| Formula | Symmetry | System | Functional | Remark | Result | measured |
|---|---|---|---|---|---|---|
| Na2CuF4 | No. 14 | - | r²SCAN+U | - | μ0M 0.14 T | - |
| BaSrNb4O12 | P2/m | -1.2% biaxial strain in the (100) plane | BEEF-vdW | - | electron band mass 0.99 m₀ | - |
| a-In2O3-Ga2O3-HfO2 (molar ratio 71.6:11.9:16.5) | - | - | r²SCAN+rVV10 | a learned potential made the glass | site-averaged Ga Born charge 2.94 e; site-averaged Hf Born charge 4.84 e; site-averaged In Born charge 3.29 e; site-averaged O Born charge -2.19 e | - |
| In0.3125Al0.1875Ga0.5As/AlGaAs (25% Al) interface, strained to GaAs (001) | - | - | HSE06 + spin-orbit coupling | - | CBM of Al0.25Ga0.75As relative to In0.3125Al0.1875Ga0.5As 0.231 eV; VBM of In0.3125Al0.1875Ga0.5As relative to Al0.25Ga0.75As 0.157 eV; calculated energy gap of In0.3125Al0.1875Ga0.5As 1.24 eV; calculated energy gap of Al0.25Ga0.75As 1.62 eV | - |
| RbAgTe | P63/mmc | - | r²SCAN+rVV10 | - | one-dimensional r.m.s. amplitude of vibration of rubidium atoms at 298 K 0.144 Å; one-dimensional r.m.s. amplitude of vibration of silver atoms at 298 K 0.141 Å; one-dimensional r.m.s. amplitude of vibration of tellurium atoms at 298 K 0.129 Å | - |
| ordered PdSn0.75Ge0.25 | No. 6 | - | DFT (r2SCAN) | - | width of the energy range where the principal components of Re ε differ in sign 0.00 eV; interband ε2 averaged over 800–2500 nm 32 | - |
| TlNpH2Cl8 | No. 2 | - | r²SCAN+rVV10 shifted to the HSE06 gap | - | refractive index in the long-wavelength limit 1.89; clamped-ion dielectric permittivity ε(∞) 3.56; refractive index at a wavelength of 589 nm 1.95; long-wavelength birefringence 0.099; 589 nm birefringence 0.116; E_onset (direct absorption, α = 1/μm) 2.79 eV | - |
| K2Li2PtO4 | No. 12 | - | DSH | - | calculated bandgap 4.81 eV | - |
| YMoN3 | No. 11 | (010) facet, t_film = 5.4 Å | DFT (r2SCAN) | - | surface energy σ 1.40 J/m2 | - |
| ordered Hg0.5Zn0.5Se0.5S0.5 | No. 9 | +2.4% uniaxial strain parallel to [010] | hybrid DFT (HSE06) | - | lowest ω_opt(Γ) (< 0 if imaginary) 36.94 cm⁻¹ | - |
| AuCrSnSe3 | No. 63 | - | DFT (r2SCAN) | metallic, and in good metals electrons carry most of the heat | B/G 2.19; longitudinal speed of sound 3.43 km/s; shear sound velocity 1.83 km/s; vm 2.04 km/s; θD 213 K; minimum lattice thermal conductivity κ_min 0.48 W/(m K) | - |
| Rb3Co(CN)6 | P21/c | - | DFT (r2SCAN) | - | vibrational free energy at 50 K 92 meV/atom; vibrational free energy at 100 K 87 meV/atom; vibrational free energy at 200 K 71 meV/atom; vibrational free energy at 298 K 47 meV/atom; vibrational free energy at 600 K -61 meV/atom; vibrational free energy at 1000 K -255 meV/atom | - |
| NdPd2Si2 | I4/mmm | - | DFT (r2SCAN) | - | density of electronic states at εF 0.42 per eV per atom | - |
| K2CdSbH | No. 11 | - | DFT-PBEsol | - | lowest ω_opt(Γ) (< 0 if imaginary) 51.25 cm⁻¹ | - |
| delafossite AgAlO2 | R-3m | - | DFT (LDA) | - | calculated bandgap 1.64 eV | band gap 3.2 eV (3-layer polytype, powder, diffuse reflectance) |
| B2 TiRu | No. 221 | under +2.25% shear between [001] and [110] | hybrid DFT (HSE06) | - | electronic DOS in a window of about ±0.2 eV centered on the Fermi energy 0.162 states/eV per atom; Fermi velocity averaged over the Fermi surface 8.222 10⁵ m/s; strain energy per atom 2.495 meV/atom; shear stress component 2.529 GPa | - |
| Na2CaRuO4 | No. 74 | Mössbauer hyperfine parameters of 99Ru | DFT (r2SCAN) | - | Ru Mössbauer shift δ (w.r.t. Ru metal) -0.32 mm/s; signed quadrupole coupling constant (QCC) of Ru 0.54 mm/s; principal component of the electric field gradient at the ruthenium site 7.02 ×10²¹ V/m²; electric field gradient asymmetry η at the ruthenium nucleus 0.04 | - |
| SrIr2P2 | No. 154 | - | DFT (r2SCAN) | - | ⟨ε∞⟩ 32.72 | - |
| Cd3SbBr3 | Pm-3m | - | DFT (LDA) | - | cell volume per atom 26.3 A^3/atom | - |
| AlTa3N4 | No. 221 | (110) facet | DFT (r2SCAN) | perhaps lowered by a distortion | surface energy σ 0.42 J/m2 | - |
| Pt3GeSe4Te4 | No. 8 | - | r²SCAN+rVV10 | - | shear sound speed (polycrystalline) 1.728 km/s; Debye temperature from elastic constants 198.4 K | - |
| LaPt10Bi | No. 47 | - | DFT (r2SCAN) | - | bare intraband plasma frequency ħω_p 4.18 eV; lowest principal unscreened plasma frequency 3.66 eV; position of the lowest plasmon resonance 21.87 eV; plasmonic quality factor −ε1/ε2 at 633 nm 0.25; solar absorptance of an opaque sample 34 %; visible light transmittance of a 10 nm film 18 % | - |
| Hf2NiAl3 | No. 194 | - | DFT (r2SCAN) | - | calculated density 8.54 g/cm3; signed distance to the hull of all other phases (positive above) 18 meV/atom; cohesive energy (E_coh) 5.27 eV/atom; Fermi-level density of states 0.67 per eV per atom | - |
| MgBe3S4 | No. 156 | - | hybrid DFT (HSE06) | - | formation enthalpy -1.18 eV/atom | - |